compound; symmetry; system; theory; remark; calculated band gap [eV]; experimental value
Ti3Al; P63/mmc, hexagonal; -; r²SCAN; -; 0.00; band gap 0 eV (metallic, no gap)
NaSrSn; P63/mmc, hexagonal; -; r2SCAN+rVV10; -; 0.00; -
LuAuSe2; Pnnm; -; GGA-PBE; -; 1.19; -
TlSnF3; Cc, monoclinic; -; HSE; -; 3.69; -
WTcSb; F-43m, cubic; -; HSE; -; 0.00; -
RbInS2; I-42d; -; HSE; -; 2.88; -
CaSn2N2; P-3m1, trigonal; -; HSE; -; 1.62; -
InAlP2; R-3m; -; AM05; -; 0.00; Al0.5In0.5P (alloy, F-43m): smallest direct gap 2.69 eV (film, 5 K)
MgPtTe2Br2; P-3m1, trigonal; -; HSE; -; 1.00; -
InSbO4; P21/c, monoclinic; -; optB86b-vdW; -; 0.79; -
Cu2MnSn; Ama2, orthorhombic; -; GGA-PBEsol; not the ground state; 0.00; -
InAlN2; P3m1, trigonal; (10-10)-plane biaxial strain: -3.6%, cell clamped out of plane; HSE06@PBE; -; 2.32; Al0.5In0.5N (alloy, wurtzite, P63mc): optical gap 2.56 eV (film, sputtered on sapphire, degenerate n-type 10^20-10^21 cm-3, Burstein-Moss shifted)
TaWB2O8; I-4m2, tetragonal; -; HSE; -; 2.43; -
LiYSe2; R-3m, rhombohedral; -; HSE06@PBE; -; 2.35; -
Li2TaNbO6; Amm2, orthorhombic; -; HSE06@PBE; -; 5.35; -
K2Pb2O3; R32; -; an optimally tuned hybrid with spin-orbit coupling; -; 2.65; -
Li2O; Fm-3m, cubic; (001) in-plane biaxial strain of -1%; HSE; -; 6.69; unstrained Li2O (Fm-3m): band gap 8.0 eV
Ba4Ni3O9; P-6m2, hexagonal; -; r2SCAN+U; -; 1.80; -
Be4In5Ir3S16; P-1, triclinic; -; HSE; -; 2.23; -
Hg3Sb2; P-3m1, trigonal; -; PBEsol+D3(BJ); -; 0.00; -
CaPdAs; P63/mmc, hexagonal; -; r²SCAN; -; 0.00; -
rock-salt LiH; -; -; HSE06@PBE; -; 4.01; -
AlBP2; P3m1, trigonal; (11-20) in-plane biaxial strain of +1%; GGA-PBE; -; 0.38; -
rutile SnO2; P42/mnm, tetragonal; at 6 GPa; GW (G₀W₀@PBE); -; 2.77; SnO2 (P42/mnm): band gap 3.6 eV (n-type)